DFT results

Calculations on Tl2U3TiO12 [R-3m] with DFT (r2SCAN) yield a calculated minimum direct energy gap of 2.06 eV and a calculated band gap including spin-orbit coupling of 1.48 eV.
With DFT (r2SCAN), we obtain for Ir2InSi [P2/m] a real part ε1 of the complex permittivity for 633 nm light of 5.9 and an ε2 at 633 nm of 14.
Calculations on NaLuP2S6 [P-1] with DFT (r2SCAN) yield a phonon free energy at 50 K of 46 meV per atom, a phonon free energy at 100 K of 42 meV per atom, a phonon free energy at 200 K of 26 meV per atom, a phonon free energy at 298 K of 1 meV per atom, a phonon free energy at 600 K of -117 meV per atom and a phonon free energy at 1000 K of -332 meV per atom.
With r2SCAN+rVV10, we obtain for La4Bi3As [Cmmm] a solar absorptance at zero transmittance of 61 %, a daylight transmission at 10 nm thickness of 41 %, a width of the hyperbolic region of 0.00 eV and a mean imaginary part of the interband dielectric function from 800 to 2500 nm of 11.
With hybrid DFT (HSE06), we obtain for Ag5Cl5F2 [C2/m] a largest unsigned sphere-projected magnetic moment among silver sites of 0.43 μ_B and a largest unsigned sphere-projected magnetic moment among chlorine sites of 0.23 μ_B.
With DFT (r2SCAN), we obtain for NiCu2Zn6 [P-3m1] a volume per atom of 13 Å³ per atom.
Calculations on MgHgZn2S4 [P3m1] with AM05 yield a calculated electronic band gap of 1.1 eV.
Calculations on amorphous Zr73Al27 with DFT (r2SCAN) (remark: a learned potential made the glass; this method failed its lab check) yield a total thermal conductivity at room temperature of 4.71 W/mK, an electronic thermal conductivity κe at room temperature of 4.20 W/mK and a phonon contribution to the thermal conductivity at room temperature of 0.52 W/mK.
With r2SCAN+rVV10, we obtain for Sc2CF2 [P-3m1] (calculated at 600 K) a percentage ratio of third-order to harmonic forces under classical thermal sampling of 21, a percent of heat-carrying phonon scattering due to four-phonon processes of 11 and a 100 × κC/(κP + κC) of 11.
Calculations on Fe3NiS6 [R-3] with hybrid DFT (HSE06) (remark: doubtful) yield a calculated electronic band gap of 0.0 eV.
Calculations on CoRuSi [P4/nmm] with DFT (r2SCAN) yield a magnetization M of 0.0 μB/atom.
Calculations on MoO3 [Pna21] with DFT (r2SCAN) yield a shortest Mo–O bond length of 1.73 angstrom.
With PET-OMat-S (machine-learned potential), we obtain for Al6NP5 [Pmm2] a G_Hill of 49.81 GPa, a Young's modulus (Voigt–Reuss–Hill average) of 125.7 GPa, a VRH Poisson's ratio of 0.262, a calculated Vickers hardness (empirical relation) of 7.522 GPa, an isotropic aggregate VP of 7.963 km/s and a speed of sound (shear waves, polycrystal) of 4.523 km/s.
With DFT (r2SCAN), we obtain for CaPd6Au5 [Immm] a calculated electronic band gap of 0.0 eV.
With hybrid DFT (HSE06), we obtain for the (01-11) CaCu2F9 surface [P321] (outermost layer F, subsurface F and F, from the bulk band edges) (remark: The work function lies outside the usual range, so it may be wrong; The electron affinity lies outside the usual range, so it may be wrong) a VBM depth below vacuum of 9.1 eV.
Calculations on SrYAuTe3 [P21/m] with r2SCAN+rVV10 shifted to the HSE06 gap yield a calculated absorption threshold measured from the band-gap energy of 0.19 eV, a direct-transition absorption onset at α = 10 × 10⁴ cm⁻¹ of 2.47 eV, an α_direct at λ = 589 nm of 3.9 per μm and an ideal PCE at 0.5 μm absorber thickness (direct transitions only) of 21.1 %.
Calculations on Pd9Au2In [P4/mmm] with DFT (r2SCAN) yield an absorption cross section per unit volume of a small sphere in water from 400 to 700 nm of 20 μm²/μm³ and an absorption cross section per unit volume of a small sphere in water from 700 to 1350 nm of 3.9 μm²/μm³.
Calculations on MgNiF4 [I41md] (calculated at 300 K) with r2SCAN+U yield a phonon thermal conductivity in the a direction inside one 100 nm grain of 9.0 W/mK, a grain-interior phonon thermal conductivity parallel to b at 100 nm grain size of 9.0 W/mK and a κL along c in a single 100 nm grain of 12 W/mK.
Calculations on La6RhIr2Pt [R3] with DFT (r2SCAN) yield an intraband plasma frequency of 2.40 eV, a vF,rms of 3.13 ×10⁵ m/s, a ρ0 × λ of 28.7 ×10⁻¹⁶ Ω m², a smallest intraband plasma frequency of 2.38 eV, a plasma frequency along the direction where it is highest of 2.44 eV and an electrical resistivity times electron mean free path (ρ·λ) for transport along the best axis of 28.5 ×10⁻¹⁶ Ω m².
With DFT (r2SCAN), we obtain for Sr2Co2As2N [C2/m] an average Bader charge of Sr of 1.42 e, an average Bader charge of Co of 0.40 e, an average Bader charge of As of -1.10 e and an average Bader charge of N of -1.42 e.
With DFT (r2SCAN), we obtain for Pb2UO2(TeO3)3 [P21/c] a zz component of the U electric-field-gradient tensor in its principal axis system of 87.6 ×10²¹ V/m² and an electric field gradient asymmetry η at the uranium nucleus of 0.36.
Calculations on the (001) La3Au4Ge4 surface [Immm] (outermost layer La, subsurface 2 Au and, on the other side, outermost layer LaGe2, subsurface La) with DFT (r2SCAN) yield a surface energy averaged over both terminations of 1.11 J/m^2 and a mean tensile surface stress averaged over in-plane directions of 1.5 N/m.
Calculations on Zr2Ni2Rh4B [I4/mmm] with DFT (r2SCAN) yield an imaginary part of the dielectric constant due to interband transitions at 3 eV of 28 and an imaginary part of the dielectric constant due to interband transitions at 5 eV of 11.
With r2SCAN+rVV10, we obtain for the (100) Zn3BeTe4 surface [P-43m] (outermost layer half a plane of Zn, subsurface 2 Te, from the bulk band edges) a surface electron affinity of 2.8 eV.
With r2SCAN+rVV10, we obtain for Cu2ZnSnTe2Se2 [C2] a magnetization M of 0.0 μB/atom.
With hybrid DFT (HSE06), we obtain for calcium hexaborate (CaB6O10) [P21/c] a calculated minimum direct energy gap of 7.70 eV.
With r2SCAN+rVV10, we obtain for Fm-3m ScN(100) on P42/mnm MgF2(100) a work of interfacial separation of 0.696 J/m^2, a minimum atom–atom distance between film and substrate of 2.16 angstrom and an interface dipole (ID) of -1.29 eV.
With DD-RSH-CAM, we obtain for Li_Zn in defect chalcopyrite zinc gallium telluride a (0/-1) acceptor level above the valence band of 0.05 eV and a (0/-1) acceptor level below the conduction band of 1.92 eV.
Calculations on strontium acetylide (SrC2) [P-1] with DFT (r2SCAN) yield a volume per atom of 17 Å³ per atom. In the lab, SrC2 (I4/mmm) shows a volume of 19.09 Å³/atom (diffraction).
Calculations on Li2AlBSe4 [I-4] with DFT (PBEsol) yield a lowest optical-branch frequency at the BZ center (negative for an imaginary mode) of 75.50 cm⁻¹, a ⟨ε∞⟩ of 5.702, a n∞ (orientational average) of 2.388 and a Δn (ne − no) of 0.052.
Calculations on Zr3GeN [Cmcm] with DFT (r2SCAN) (remark: metallic, and in good metals electrons carry most of the heat) yield an electronic heat conductivity λe at room temperature by the Wiedemann–Franz–Lorenz law of 20 W/mK, a Pugh ratio (K/G) of 1.71, a P-wave velocity VP of 6.46 km/s, a sound velocity vT (shear mode) of 3.71 km/s, an average acoustic velocity of 4.12 km/s, a Debye temp. of 478 K and a minimum phonon thermal conductivity of 1.2 W/mK.
With r2SCAN shifted to the HSE06 gap, we obtain for Cs2CuF4 [I4/mmm] an index of refraction at 589 nm for light polarized perpendicular to the c-axis of 1.44 and an index of refraction for c-polarized light (589 nm) of 1.42.